DFT results

HSE06 with spin–orbit coupling run on CdZn2Te3 [Cc, no. 9] finished: undoped Seebeck coefficient (900 K) = -580 μV/K
r2SCAN with spin–orbit coupling run on Sc4C3 [I-43d, no. 220], holes (remark: The undoped crystal's own electrons and holes change the coefficient by 10 μV/K or more up to 10¹⁸ per cm³ at 600 K and up to 10¹⁹ at 900 K, and the second set's often at heavier doping and lower temperature too. Those values hang on the gap, and on giving electrons and holes the same relaxation time. r2SCAN usually makes a gap too narrow. HSE06 gives these bands a gap of 1.01 eV) finished: Seebeck coefficient at 300 K (doping 1e+18 per cm³) = 403 μV/K, Seebeck coefficient at 300 K (doping 1e+19 per cm³) = 213 μV/K, Seebeck coefficient at 300 K (doping 1e+20 per cm³) = 71 μV/K
r2SCAN and r2SCAN+rVV10 run on Ag2Al2Te3Se [C2, no. 5] (remark: signs depend on the cell's orientation) finished: ions' part of the Pockels coefficient (r43) = -0.62 pm/V, ions' part of the Pockels coefficient (r32) = -0.59 pm/V, ions' part of the Pockels coefficient (r63) = -0.54 pm/V, ions' part of the Pockels coefficient (r12) = 0.54 pm/V, ions' part of the Pockels coefficient (r52) = -0.37 pm/V, ions' part of the Pockels coefficient (r61) = 0.38 pm/V
r2SCAN with spin–orbit coupling run on CsTl4Cl5 [Immm, no. 71] finished: valence spin splitting = 0.00 meV, valence spin splitting coefficient α = 0.00 eV Å, conduction spin splitting = 0.00 meV, conduction spin splitting coefficient α = 0.00 eV Å
HISS+SOC run on WMo15 [Pm-3m, no. 221] finished: theoretical band gap = 0.0 eV
r2SCAN+rVV10 run on SrUP2S8 [P42/mbc, no. 135] finished: hole mass (along c) = 5.3 m_e
r2SCAN run on Rb2PdC2 [P-3m1] finished: gap slope with pressure = 42.0 meV/GPa, theoretical gap slope with log volume = -1.10 eV, theoretical least direct gap slope with log volume = -1.10 eV, hydrostatic bulk modulus = 26.2 GPa
r2SCAN run on Gd3RhAl3Ge2 [P-62m, no. 189] finished: net magnetic moment = 2.4 μB/atom
r2SCAN run on Li2SnTeO6 [Pnn2, no. 34] finished: elastic constant (C44) = 71.0 GPa, elastic constant (C55) = 79.3 GPa, elastic constant (C66) = 44.4 GPa
r2SCAN+rVV10 run on SrTe [P63/mmc, no. 194] finished: formation energy = -2.0 eV/atom
HSE06 run on MgGeAs2 [Pna21, no. 33] finished: theoretical band gap = 1.6 eV
r2SCAN run on Ba3Pt4As4 [Immm, no. 71] finished: bulk modulus = 82 GPa
PBEsol+DMFT run on Ru2GeSn [P4/mmm, no. 123] finished: largest lasting moment of a d shell in the paramagnet = 0.020 μB, largest instantaneous moment of a d shell = 1.440 μB, mass enhancement of the quasiparticles = 1.119
r2SCAN run on YAB (YAl3(BO3)4) finished: volume = 9 Å³/atom; vs experiment: volume = 9.03 Å³/atom (diffraction)
r2SCAN+rVV10 run on La2CuInSe4 [Cmcm] finished: field gradient Vzz (La) = 0.77 ×10²¹ V/m², field gradient's asymmetry (La) = 0.51, quadrupole coupling size (La) = 3.83 MHz, highest NQR line (La) = 0.799 MHz, field gradient Vzz (Cu) = 1.50 ×10²¹ V/m², field gradient's asymmetry (Cu) = 0.91
r2SCAN+rVV10 run on Rb2LaUSe4 [P2/m, no. 10] finished: net magnetic moment = 0.0 μB/atom